First-principles data

crystal	space group	system	measured	functional	remark	result
Zn<sub>6</sub>NbHf<sub>2</sub>	P6/mmm	-	-	r²SCAN	-	plasma frequency ω<sub>p</sub> 3.54 eV; root-mean-square Fermi velocity 3.63 ×10⁵ m/s; resistivity–mean free path product (ρλ) 15.2 ×10⁻¹⁶ Ω m²; smallest intraband plasma frequency 3.08 eV; maximum plasma frequency 4.30 eV; ρλ product along the best axis 10.5 ×10⁻¹⁶ Ω m²
FeCsO<sub>4</sub>	Pnma	-	-	r2SCAN+U	-	Bader partial charge averaged over Cs sites 0.94 e; Bader partial charge averaged over Fe sites 1.89 e; Bader partial charge averaged over O sites -0.71 e
Al<sub>3</sub>Ho<sub>2</sub>Si<sub>2</sub>	C2/m	-	volume 18.62 Å³/atom (diffraction)	r²SCAN	-	mean atomic volume 18.7 A^3/atom
Rh<sub>17</sub>La<sub>7</sub>P<sub>12</sub>	C2/m	-	-	r²SCAN	-	number of electrons in occupied 5d states per La atom 2.2; occupied La 5d band center relative to the Fermi level -3.13 eV; number of electrons in occupied 4f states per La atom 0.2; occupied La 4f band center relative to the Fermi level -2.16 eV; number of electrons in occupied 4d states per Rh atom 8.3; occupied Rh 4d band center relative to the Fermi level -2.99 eV
hexagonal GaYO<sub>3</sub>	P6<sub>3</sub>cm	(11-20)-oriented surface, O termination above Ga<sub>3</sub>O<sub>5</sub>	-	r²SCAN	-	surface energy per unit area 0.90 J/m^2
Ag5AuF6	C2/m	electrons	-	r2SCAN + spin-orbit coupling	The undoped crystal's own electrons and holes change the coefficient by 10 μV/K or more up to 10¹⁸ per cm³ at 600 K and up to 10¹⁹ at 900 K, and the second set's often at heavier doping and lower temperature too. Those values hang on the gap, and on giving electrons and holes the same relaxation time. r2SCAN usually makes a gap too narrow. HSE06 gives these bands a gap of 1.76 eV	peak τ-scaled power factor σS²/τ at room temperature 6.0 ×10¹⁰ W/(m K² s); peak τ-scaled power factor σS²/τ at 600 K 16 ×10¹⁰ W/(m K² s); peak τ-scaled power factor σS²/τ at 900 K 27 ×10¹⁰ W/(m K² s)
Li<sub>6</sub>AtBr<sub>5</sub>	C2/m	-	-	r²SCAN	-	nearest-neighbour bond length d(Li–Br) 2.64 angstrom; nearest-neighbour bond length d(Li–At) 2.97 angstrom
Sr2CuO4	I4/mmm	-	-	r²SCAN	-	mean atomic volume 13.0 A^3/atom
Sn<sub>2</sub>CoF<sub>11</sub>	Ibam	-	-	r2SCAN+U	-	formation enthalpy -2.38 eV atom⁻¹
MgTiO3	Cmc21	-	-	PBEsol	doubtful: two programs disagree under PBEsol	lowest zone-centre optic mode frequency (negative when imaginary) 47.99 1/cm
Al<sub>7</sub>Ag<sub>5</sub>La	Imm2	-	-	r²SCAN	-	worst-axis ρ<sub>0λ</sub> 22.7 ×10⁻¹⁶ Ω m²
NiHg<sub>2</sub>Cs<sub>2</sub>Br<sub>8</sub>	P-1	-	-	r2SCAN+U+rVV10	-	mean atomic volume 33.3 A^3/atom
AlInO<sub>3</sub>	R3m	at 3 GPa	-	HSE06	-	calculated bandgap 4.02 eV
double perovskite WCa<sub>3</sub>O<sub>6</sub>	-	-	volume 12.91 Å³/atom (diffraction)	B3LYP	-	mean atomic volume 13.2 A^3/atom
AuF	I4<sub>1</sub>/amd	-	-	HSE06	-	calculated minimum vertical gap between the valence and conduction bands 1.60 eV; calculated band gap in the presence of spin-orbit coupling 1.38 eV; calculated spin-orbit-corrected direct band-gap energy 1.38 eV
IrNa<sub>4</sub>O<sub>4</sub>	I4/m	-	-	r²SCAN	-	average iridium spin moment with its induced spin polarisation included 3 Bohr magnetons
KBr7	Cmcm	-	-	r2SCAN+rVV10 shifted to the HSE06 gap	-	refractive index n<sub>a</sub> at 589 nm 1.90; index of refraction along b at a wavelength of 589 nm 2.90; refractive index n<sub>c</sub> at 589 nm 2.30
Gd<sub>4</sub>NCl<sub>5</sub>	C2/m	-	-	r2SCAN shifted to the HSE06 gap	-	long-wavelength limit of the optical refractive index n<sub>∞</sub> 4.32; electronic dielectric constant 18.6; refractive index at a wavelength of 589 nm 2.56; static electronic birefringence 3.281; 589 nm birefringence 0.296; direct absorption edge (α = 1 μm⁻¹) 0.48 eV
Hf2InN	R3m	-	-	r²SCAN	-	imaginary part of the interband dielectric function at 3 eV 15; imaginary part of the interband dielectric function at 5 eV 7.3
kyanite (Al<sub>2</sub>SiO<sub>5</sub>)	P-1	hole carriers	-	HSE06 + spin-orbit coupling	-	thermopower at room temperature for a doping level of 1e+18 cm⁻³ 676 uV/K; thermopower at room temperature for a doping level of 1e+19 cm⁻³ 478 uV/K; thermopower at room temperature for a doping level of 1e+20 cm⁻³ 282 uV/K; thermopower at room temperature for a doping level of 1e+21 cm⁻³ 104 uV/K
SnV4O12	C2	-	-	the study of doping limits (r2SCAN, against HSE06's band edges)	-	n-type doping limit below the conduction band minimum 0.071 eV
ordered Cd<sub>0.2</sub>Zn<sub>0.8</sub>Se	R3m	Cd-site Nd (Nd<sub>Cd</sub>), in the growth that favours it most	-	r2SCAN with HSE06 band edges	-	charge-state +1 formation energy (E<sub>F</sub> at the VB maximum) 0.06 eV; charge-state 0 formation energy (E<sub>F</sub> at the VB maximum) 1.95 eV
CrMgGd<sub>2</sub>O<sub>6</sub>	P-1	-	-	r2SCAN+U	-	gadolinium electric field gradient (V<sub>zz</sub>) -16.2 ×10²¹ V/m²; asymmetry parameter of the electric field gradient at Gd 0.52; absolute value of eQV_zz/h at the gadolinium nucleus 499 MHz; highest Gd NQR frequency 260 MHz; magnesium electric field gradient (V<sub>zz</sub>) 0.71 ×10²¹ V/m²; asymmetry parameter of the electric field gradient at Mg 0.87
ZnBa<sub>3</sub>ON<sub>2</sub>	P4/mmm	(001)-oriented surface, BaO termination above Ba, from the bulk band edges	-	r²SCAN	The ionisation energy lies outside the usual range, so it may be wrong	surface electron affinity (EA) 1.30 eV
RbC<sub>6</sub>O<sub>2</sub>Br<sub>4</sub>	P2<sub>1</sub>2<sub>1</sub>2<sub>1</sub>	-	-	r²SCAN	-	modulus of elasticity in shear 4.0 GPa; Young modulus 10.6 GPa; Poisson's ratio 0.30; ρ 3.13 g/cm3; hydrostatic bulk modulus 8.1 GPa; Ranganathan–Ostoja-Starzewski anisotropy index 1.5
L21 AlCo<sub>2</sub>Nb	-	+1.6% biaxial strain in the (001) plane, other dimensions held	-	r²SCAN	-	mean nearest-neighbour distance 2.598 angstrom; minimum first-shell distance around Nb 2.598 angstrom; first-shell Nb bond distance (max.) 2.598 angstrom
ScMgSe<sub>2</sub>	P4/mmm	-	-	PET-OMat-S (machine-learned potential)	-	lowest zone-centre optic mode frequency (negative when imaginary) 73.05 1/cm
NpPb<sub>2</sub>K<sub>3</sub>S<sub>6</sub>	C2/m	-	-	r2SCAN+rVV10	-	lead electric field gradient (V<sub>zz</sub>) -1.35 ×10²¹ V/m²; asymmetry parameter of the electric field gradient at Pb 0.89
C<sub>26</sub>H<sub>28</sub>Cl<sub>2</sub>N<sub>4</sub>O<sub>2</sub>RuS<sub>2</sub>	C2	-	-	r2SCAN+rVV10	-	energy offset between the first and second valence bands 0.03 eV
HgCu<sub>2</sub>SiTeS<sub>3</sub>	Cm	electrons as charge carriers	-	HSE06 + spin-orbit coupling	-	thermopower at room temperature for a doping level of 1e+18 cm⁻³ -305 uV/K; thermopower at room temperature for a doping level of 1e+19 cm⁻³ -148 uV/K; thermopower at room temperature for a doping level of 1e+20 cm⁻³ -56 uV/K
PdHf<sub>2</sub>Si<sub>2</sub>	C2/m	-	-	r²SCAN	-	DOS(E<sub>F</sub>) (with SOC) 0.39 per eV per atom
hexagonal Mn<sub>5</sub>Ge<sub>3</sub>(0001) grown on hexagonal indium nitride (0001)A	-	-	-	r2SCAN+rVV10	this method failed a lab check: work of separation	ideal work of separation 2.67 J/m^2